TiNbZr<sub>4</sub>Zn<sub>6</sub> [I4/mmm] by GGA-PBEsol -> V/N 17.0 Å3/atom
CaBe2Ge2-type YIr<sub>2</sub>Si<sub>2</sub>, [001] axis strained uniaxially by -1.2% by r²SCAN -> V/N 16.6 Å3/atom; vs expt.: unstrained YIr2Si2 (P4/nmm): volume = 16.12 Å³/atom (293 K, diffraction)
In<sub>4</sub>AlN<sub>3</sub>Sb<sub>2</sub> [Imm2] by HSE -> V/N 20.9 Å3/atom
LaNi2P2 [I4/mmm], +2% biaxial strain in the (001) plane by AM05 -> V/N 15.1 Å3/atom; vs expt.: unstrained LaNi2P2 (I4/mmm): volume = 15.47 Å³/atom (diffraction)
La6Co13Tl [I4/mcm] by r²SCAN -> V/N 19.1 Å3/atom
Sc<sub>3</sub>GaN [Pm-3m] by r²SCAN -> V/N 16.7 Å3/atom
orthorhombic cadmium diphosphide by HSE -> V/N 23.4 Å3/atom; vs expt.: volume = 23.07 Å³/atom (diffraction)
LuAgTe2 [P-3m1] by r2SCAN+rVV10 -> V/N 27.4 Å3/atom
Mg<sub>3</sub>ReH<sub>7</sub> [P6<sub>3</sub>/mmc] by r²SCAN -> V/N 9.7 Å3/atom
KHg2UCl6 [Fm-3m] by r2SCAN+U -> V/N 36.4 Å3/atom
K<sub>2</sub>MgV<sub>2</sub>O<sub>7</sub> [P-42<sub>1</sub>m] by r2SCAN+U -> V/N 16.6 Å3/atom; vs expt.: K2MgV2O7 (P42/mnm): volume = 16.62 Å³/atom (diffraction)
InAsTe<sub>3</sub> [P2<sub>1</sub>/c] by r2SCAN+rVV10 -> V/N 34.5 Å3/atom
NbVSn<sub>2</sub>S<sub>6</sub>Se<sub>2</sub> [Cm] by GGA-PBEsol -> V/N 22.5 Å3/atom
Mo0.5Nb0.5Se2 [P63/mmc], random alloy by r2SCAN+rVV10 -> V/N 21.5 Å3/atom
LuTaO4 [I41/a] by r2SCAN+U -> V/N 11.8 Å3/atom; vs expt.: LuTaO4 (P2/c): volume = 11.92 Å³/atom (diffraction)
WMo2CrC4 [Cm] by MACE-MPA-0 (machine-learned potential) -> V/N 9.9 Å3/atom